Calculated properties

With PBEsol, we obtain for Ca1 Pt5 (P6/mmm) a minimum optical phonon frequency ω_min at the Γ point (imaginary modes negative) of 52.42 cm⁻¹, an average linear CTE at 300 K of 7.887 ×10⁻⁶ K⁻¹, a linear thermal expansion coefficient perpendicular to the c axis at 300 K of 7.304 ×10⁻⁶ K⁻¹, a linear thermal expansion coefficient parallel to the c axis at 300 K of 9.054 ×10⁻⁶ K⁻¹, a heat-capacity-weighted average of the mode Grüneisen parameters at 300 K of 1.978 and a Cp at 300 K of 149.16 J/(mol K).
Calculations on Al2 N3 Sc1 (P3m1) with PET-OMAD-S (machine-learned potential) yield a minimum optical phonon frequency ω_min at the Γ point (imaginary modes negative) of 128.7 cm⁻¹, an average linear CTE at 300 K of 3.484 ×10⁻⁶ K⁻¹, a linear thermal expansion coefficient perpendicular to the c axis at 300 K of 4.710 ×10⁻⁶ K⁻¹, a linear thermal expansion coefficient parallel to the c axis at 300 K of 1.031 ×10⁻⁶ K⁻¹, a heat-capacity-weighted average of the mode Grüneisen parameters at 300 K of 0.756 and a Cp at 300 K of 100.50 J/(mol K).
With PBEsol, we obtain for As1 Au1 Ca1 (F-43m) a minimum optical phonon frequency ω_min at the Γ point (imaginary modes negative) of 97.16 cm⁻¹, an average linear CTE at 300 K of 19.43 ×10⁻⁶ K⁻¹, a heat-capacity-weighted average of the mode Grüneisen parameters at 300 K of 2.327, a Cp at 300 K of 74.88 J/(mol K) and a S(298.15 K) of 127.11 J/(mol K).
With PBEsol, we obtain for Al1 Ir1 Ru1 Ti1 (F-43m) a minimum optical phonon frequency ω_min at the Γ point (imaginary modes negative) of 215.7 cm⁻¹, an average linear CTE at 300 K of 6.392 ×10⁻⁶ K⁻¹, a heat-capacity-weighted average of the mode Grüneisen parameters at 300 K of 1.766, a Cp at 300 K of 89.96 J/(mol K) and a S(298.15 K) of 101.24 J/(mol K).
Calculations on ordered InP0.5As0.5 (P-4m2) with PET-OMAD-S (machine-learned potential) yield a minimum optical phonon frequency ω_min at the Γ point (imaginary modes negative) of 57.96 cm⁻¹, an average linear CTE at 300 K of 4.720 ×10⁻⁶ K⁻¹, a heat-capacity-weighted average of the mode Grüneisen parameters at 300 K of 0.581, a Cp at 300 K of 46.58 J/(mol K) and a S(298.15 K) of 71.56 J/(mol K).
Calculations on chalcopyrite GaP0.5As0.5 (I-42d) with PBEsol yield a minimum optical phonon frequency ω_min at the Γ point (imaginary modes negative) of 82.58 cm⁻¹, an average linear CTE at 300 K of 5.204 ×10⁻⁶ K⁻¹, a heat-capacity-weighted average of the mode Grüneisen parameters at 300 K of 0.683, a Cp at 300 K of 45.24 J/(mol K) and a S(298.15 K) of 59.56 J/(mol K). In the lab, GaP0.5As0.5 (alloy, F-43m) shows a linear thermal expansion coefficient of 5.91 10⁻⁶/K (lattice constant measurements).
Calculations on cubic nickel diarsenide (NiAs2) with PET-OMAD-S (machine-learned potential) yield a minimum optical phonon frequency ω_min at the Γ point (imaginary modes negative) of 95.37 cm⁻¹, an average linear CTE at 300 K of 8.769 ×10⁻⁶ K⁻¹, a heat-capacity-weighted average of the mode Grüneisen parameters at 300 K of 1.308, a Cp at 300 K of 70.05 J/(mol K) and a S(298.15 K) of 89.22 J/(mol K).
With PBEsol, we obtain for CaAl2Si2-type BaCd2As2 a minimum optical phonon frequency ω_min at the Γ point (imaginary modes negative) of 54.68 cm⁻¹, an average linear CTE at 300 K of 14.28 ×10⁻⁶ K⁻¹, a linear thermal expansion coefficient perpendicular to the c axis at 300 K of 12.03 ×10⁻⁶ K⁻¹, a linear thermal expansion coefficient parallel to the c axis at 300 K of 18.80 ×10⁻⁶ K⁻¹, a heat-capacity-weighted average of the mode Grüneisen parameters at 300 K of 1.462 and a Cp at 300 K of 123.55 J/(mol K).
Calculations on khatyrkite (Al2Cu) (external pressure of 3 GPa) with PET-OMAD-S (machine-learned potential) yield a minimum optical phonon frequency ω_min at the Γ point (imaginary modes negative) of 140.2 cm⁻¹, an average linear CTE at 300 K of 15.30 ×10⁻⁶ K⁻¹, a linear thermal expansion coefficient perpendicular to the c axis at 300 K of 14.96 ×10⁻⁶ K⁻¹, a linear thermal expansion coefficient parallel to the c axis at 300 K of 15.97 ×10⁻⁶ K⁻¹, a heat-capacity-weighted average of the mode Grüneisen parameters at 300 K of 1.974 and a Cp at 300 K of 70.26 J/(mol K). As measured, Al2Cu (I4/mcm) at ambient pressure has a linear thermal expansion coefficient of 16.1 10⁻⁶/K and a heat capacity of 73.56 J/(mol K) (290 to 373 K, mean over 17-100 C).
With PET-OMAD-S (machine-learned potential), we obtain for TlBiS2 (R-3m) a minimum optical phonon frequency ω_min at the Γ point (imaginary modes negative) of 42.17 cm⁻¹, an average linear CTE at 300 K of 24.34 ×10⁻⁶ K⁻¹, a heat-capacity-weighted average of the mode Grüneisen parameters at 300 K of 2.031, a Cp at 300 K of 100.72 J/(mol K) and a S(298.15 K) of 181.40 J/(mol K).
Calculations on NaAlSi (P4/nmm) (at 6 GPa) with PET-OMAD-S (machine-learned potential) yield a minimum optical phonon frequency ω_min at the Γ point (imaginary modes negative) of 142.7 cm⁻¹, an average linear CTE at 300 K of 13.27 ×10⁻⁶ K⁻¹, a linear thermal expansion coefficient perpendicular to the c axis at 300 K of 12.31 ×10⁻⁶ K⁻¹, a linear thermal expansion coefficient parallel to the c axis at 300 K of 15.19 ×10⁻⁶ K⁻¹, a heat-capacity-weighted average of the mode Grüneisen parameters at 300 K of 1.288 and a Cp at 300 K of 67.11 J/(mol K).
Calculations on ordered Cd0.5Zn0.5Te (R3m) with PBEsol yield a minimum optical phonon frequency ω_min at the Γ point (imaginary modes negative) of 33.72 cm⁻¹, an average linear CTE at 300 K of 7.497 ×10⁻⁶ K⁻¹, a heat-capacity-weighted average of the mode Grüneisen parameters at 300 K of 0.774, a Cp at 300 K of 48.70 J/(mol K) and a S(298.15 K) of 88.44 J/(mol K).
Calculations on antiperovskite Sc3InN (Pm-3m) with PET-OMAD-S (machine-learned potential) yield a minimum optical phonon frequency ω_min at the Γ point (imaginary modes negative) of 150.4 cm⁻¹, an average linear CTE at 300 K of 8.948 ×10⁻⁶ K⁻¹, a heat-capacity-weighted average of the mode Grüneisen parameters at 300 K of 1.379, a Cp at 300 K of 110.20 J/(mol K) and a S(298.15 K) of 127.05 J/(mol K).
Calculations on Ca3NTl (Pm-3m) with PBEsol yield a minimum optical phonon frequency ω_min at the Γ point (imaginary modes negative) of 89.21 cm⁻¹, an average linear CTE at 300 K of 14.55 ×10⁻⁶ K⁻¹, a heat-capacity-weighted average of the mode Grüneisen parameters at 300 K of 1.367, a Cp at 300 K of 120.45 J/(mol K) and a S(298.15 K) of 175.25 J/(mol K).
With PET-OMAD-S (machine-learned potential), we obtain for MgZn2Se3 (I-4m2) a minimum optical phonon frequency ω_min at the Γ point (imaginary modes negative) of 60.07 cm⁻¹, an average linear CTE at 300 K of 6.528 ×10⁻⁶ K⁻¹, a heat-capacity-weighted average of the mode Grüneisen parameters at 300 K of 0.663, a Cp at 300 K of 141.30 J/(mol K) and a S(298.15 K) of 213.90 J/(mol K).
Calculations on ordered Sc0.5Al0.5N (R3m) with PBEsol yield a minimum optical phonon frequency ω_min at the Γ point (imaginary modes negative) of 161.7 cm⁻¹, an average linear CTE at 300 K of 3.666 ×10⁻⁶ K⁻¹, a linear thermal expansion coefficient perpendicular to the c axis at 300 K of 4.435 ×10⁻⁶ K⁻¹, a linear thermal expansion coefficient parallel to the c axis at 300 K of 2.128 ×10⁻⁶ K⁻¹, a heat-capacity-weighted average of the mode Grüneisen parameters at 300 K of 0.785 and a Cp at 300 K of 34.70 J/(mol K).
Calculations on Mg3Sb2 (P-3m1) (at 3 GPa) with PET-OMAD-S (machine-learned potential) yield a minimum optical phonon frequency ω_min at the Γ point (imaginary modes negative) of 83.09 cm⁻¹, an average linear CTE at 300 K of 17.99 ×10⁻⁶ K⁻¹, a linear thermal expansion coefficient perpendicular to the c axis at 300 K of 17.11 ×10⁻⁶ K⁻¹, a linear thermal expansion coefficient parallel to the c axis at 300 K of 19.74 ×10⁻⁶ K⁻¹, a heat-capacity-weighted average of the mode Grüneisen parameters at 300 K of 1.889 and a Cp at 300 K of 120.80 J/(mol K). In experiments on Mg3Sb2 (P-3m1) at ambient pressure, the linear thermal expansion coefficient is 22.3 10⁻⁶/K (polycrystal, 300 to 773 K, dilatometry) and the heat capacity is 120 J/(mol K) (290 to 373 K). In experiments on Mg3Sb2 (trigonal, CaAl2Si2-type, P-3m1) at ambient pressure, the linear thermal expansion coefficient is 18.8 10⁻⁶/K (in the basal plane, 299 to 770 K, multi-temperature synchrotron powder XRD) and the linear thermal expansion coefficient is 24.2 10⁻⁶/K (along c, 299 to 770 K, multi-temperature synchrotron powder XRD).
Calculations on rutile GeO2 (P42/mnm) (at 8 GPa) with PET-OMAD-S (machine-learned potential) yield a minimum optical phonon frequency ω_min at the Γ point (imaginary modes negative) of 95.79 cm⁻¹, an average linear CTE at 300 K of 4.097 ×10⁻⁶ K⁻¹, a linear thermal expansion coefficient perpendicular to the c axis at 300 K of 5.589 ×10⁻⁶ K⁻¹, a linear thermal expansion coefficient parallel to the c axis at 300 K of 1.113 ×10⁻⁶ K⁻¹, a heat-capacity-weighted average of the mode Grüneisen parameters at 300 K of 1.035 and a Cp at 300 K of 51.06 J/(mol K). When GeO2 (rutile, P42/mnm) at ambient pressure is measured, the Grüneisen parameter is 1.166 (293 K, thermal, from Hill average bulk modulus, ultrasonic pulse). When GeO2 (tetragonal, P42/mnm) at ambient pressure is measured, the linear thermal expansion coefficient is 4.51 10⁻⁶/K (300 K, directional average), the linear thermal expansion coefficient is 7.01 10⁻⁶/K (in the basal plane, 300 K), the linear thermal expansion coefficient is 1.61 10⁻⁶/K (along c, 300 K) and the heat capacity is 50.166 J/(mol K) (298 K).
Calculations on Al2 Li1 Rh1 (Fm-3m) with PET-OMAD-S (machine-learned potential) yield a minimum optical phonon frequency ω_min at the Γ point (imaginary modes negative) of 209.9 cm⁻¹, an average linear CTE at 300 K of 12.38 ×10⁻⁶ K⁻¹, a heat-capacity-weighted average of the mode Grüneisen parameters at 300 K of 1.617, a Cp at 300 K of 87.36 J/(mol K) and a S(298.15 K) of 94.44 J/(mol K).
Calculations on antifluorite potassium telluride (K2Te) with PBEsol yield a minimum optical phonon frequency ω_min at the Γ point (imaginary modes negative) of 105.0 cm⁻¹, an average linear CTE at 300 K of 27.67 ×10⁻⁶ K⁻¹, a heat-capacity-weighted average of the mode Grüneisen parameters at 300 K of 1.292, a Cp at 300 K of 75.96 J/(mol K) and a S(298.15 K) of 144.60 J/(mol K).
With PET-OMAD-S (machine-learned potential), we obtain for hexagonal close-packed rhenium (Re) a minimum optical phonon frequency ω_min at the Γ point (imaginary modes negative) of 113.8 cm⁻¹, an average linear CTE at 300 K of 6.849 ×10⁻⁶ K⁻¹, a linear thermal expansion coefficient perpendicular to the c axis at 300 K of 4.381 ×10⁻⁶ K⁻¹, a linear thermal expansion coefficient parallel to the c axis at 300 K of 11.79 ×10⁻⁶ K⁻¹, a heat-capacity-weighted average of the mode Grüneisen parameters at 300 K of 2.475 and a Cp at 300 K of 24.47 J/(mol K). In experiments on it, the linear thermal expansion coefficient is 6.6 10⁻⁶/K (hcp, 293 to 373 K), the linear thermal expansion coefficient is 6.7 10⁻⁶/K (hcp (A3), in the basal plane, 293 to 773 K), the linear thermal expansion coefficient is 6.25 10⁻⁶/K (along c, 293 to 1200 K), the Grüneisen parameter is 2.44 and the heat capacity is 25.7 J/(mol K) (hcp, 293 K).
With PET-OMAD-S (machine-learned potential), we obtain for Cu3Au-type PdCu3 a minimum optical phonon frequency ω_min at the Γ point (imaginary modes negative) of 147.2 cm⁻¹, an average linear CTE at 300 K of 13.92 ×10⁻⁶ K⁻¹, a heat-capacity-weighted average of the mode Grüneisen parameters at 300 K of 2.143, a Cp at 300 K of 97.04 J/(mol K) and a S(298.15 K) of 133.28 J/(mol K).
With PET-OMAD-S (machine-learned potential), we obtain for 2H-zinc selenide (ZnSe) a minimum optical phonon frequency ω_min at the Γ point (imaginary modes negative) of 54.04 cm⁻¹, an average linear CTE at 300 K of 8.952 ×10⁻⁶ K⁻¹, a linear thermal expansion coefficient perpendicular to the c axis at 300 K of 9.042 ×10⁻⁶ K⁻¹, a linear thermal expansion coefficient parallel to the c axis at 300 K of 8.772 ×10⁻⁶ K⁻¹, a heat-capacity-weighted average of the mode Grüneisen parameters at 300 K of 0.973 and a Cp at 300 K of 47.70 J/(mol K). Measurements on ZnSe (F-43m) find a linear thermal expansion coefficient of 7.7 10⁻⁶/K (Kodak Irtran 4), a linear thermal expansion coefficient of 7.1 10⁻⁶/K (300 K), a Grüneisen parameter of 0.75 (high-temperature value, thermal expansion) and a heat capacity of 49 J/(mol K) (polycrystal, CVD). Measurements on ZnSe (sphalerite, F-43m) find a linear thermal expansion coefficient of 7.1 10⁻⁶/K.
With PBEsol, we obtain for Ag2 Ge1 Li1 (Fm-3m) a minimum optical phonon frequency ω_min at the Γ point (imaginary modes negative) of 96.27 cm⁻¹, an average linear CTE at 300 K of 23.43 ×10⁻⁶ K⁻¹, a heat-capacity-weighted average of the mode Grüneisen parameters at 300 K of 2.266, a Cp at 300 K of 98.76 J/(mol K) and a S(298.15 K) of 157.08 J/(mol K).